First-principles data

| crystal | symmetry | case | theory | remark | result | experimental value |
|---|---|---|---|---|---|---|
| palmierite (K2Pb(SO4)2) | - | vanadium-on-lead substitution, in the growth that favours it most | r2SCAN with HSE06 band edges | further charges may be stable | formation energy with Fermi level at valence band top (charge +3) -2.91 eV; formation energy with Fermi level at valence band top (charge +2) -2.47 eV; formation energy with Fermi level at valence band top (charge +1) -1.23 eV; formation energy with Fermi level at valence band top (charge 0) 1.47 eV | - |
| MgNbGa2 | P4/mmm | V_Mg^0 center, 32-atom cell | DFT (PBEsol) | - | density of states within about 0.4 eV of the Fermi level 0.523 states/eV per atom | - |
| Ca2SnO4 (100) | Pbam | 8.6 Å film | optB88-vdW | - | theoretical band gap 1.6 eV | bulk Ca2SnO4 (Pbam): band gap 5.05 eV |
| YCu4Al8Si | I4/mmm | - | r2SCAN meta-GGA | - | wavelength (dip in reflectance) 600 nm; reflectance (dip in reflectance) 46 % | - |
| CaCd2P2 | P-3m1 | +2% biaxial strain in the (0001) plane | DFT-LDA | - | energy relative to the unstrained cell 7.758 meV/atom; mean in-plane stress, positive in tension 2.947 GPa | - |
| C2H8INS | P21/c | - | r2SCAN+rVV10 | - | electrons per atom (filled shells, C 2p) 2.9; band centre from the valence band top (filled shells, C 2p) -5.69 eV; electrons per atom (filled shells, H 1s) 0.6; band centre from the valence band top (filled shells, H 1s) -6.54 eV; electrons per atom (filled shells, N 2p) 3.8; band centre from the valence band top (filled shells, N 2p) -8.47 eV | - |
| AgCuIn2Se4 | I-4 | (101) surface, ending in Ag over Se, from the bulk band edges | r2SCAN+rVV10 | - | surface electron affinity 5.1 eV | - |
| Ag3Te2Cl | P-1 | - | r2SCAN+rVV10 | - | field gradient Vzz (Cl) -3.78 ×10²¹ V/m²; field gradient's asymmetry (Cl) 0.72; quadrupole coupling size (Cl) 7.47 MHz; highest NQR line (Cl) 4.05 MHz | - |
| Hf3Ge2 | P4/mbm | at 10 GPa | HSE06 hybrid DFT | - | theoretical band gap 0.0 eV | Hf3Ge2 (P4/mbm) at ambient pressure: band gap 0 eV (metallic, no gap) |
| CaPdP2O7 | Imma | - | r2SCAN with HSE06 band edges | only lower bounds | n type limit below conduction band 0.60 eV | - |
| ZnGeAs2(110) on top of CdSnP2(110) | - | - | r2SCAN+rVV10 | - | work of separation 1.68 J/m²; shortest distance across 2.34 Å; interface dipole 0.07 eV | - |
| WMo8 | I4/mmm | - | r2SCAN meta-GGA | - | reflectance (450 nm) 60 %; reflectance (550 nm) 59 %; reflectance (633 nm) 59 %; reflectance (650 nm) 59 % | - |
| Sn2SiS2Se4 | P3m1 | at 1 GPa | r2SCAN+D3(BJ) | - | lowest optical phonon at the zone centre (negative if imaginary) 22.69 cm⁻¹ | - |
| diamond cubic Si | Fd-3m | Al on Si's site next to interstitial Ni | HSE06 hybrid DFT | shallow levels aren't counted | highest stable charge 0 e; lowest stable charge -1 e | - |
| Mg2Ga3CrS8 | R-3m | - | r2SCAN shifted to the HSE06 gap | - | theoretical onset above band gap 0.62 eV; onset of direct absorption at 10 per μm 3.32 eV; direct absorption at 589 nm 0.00 per μm; efficiency of an ideal solar cell 0.5 μm thick by direct absorption 5.8 % | - |
| LiBaAuSe2 | Cmme | - | r2SCAN+rVV10 | - | quadrupole coupling size (Ba) 8.19 MHz; highest NQR line (Ba) 4.35 MHz; field gradient Vzz (Se) 19.0 ×10²¹ V/m²; field gradient's asymmetry (Se) 0.16 | - |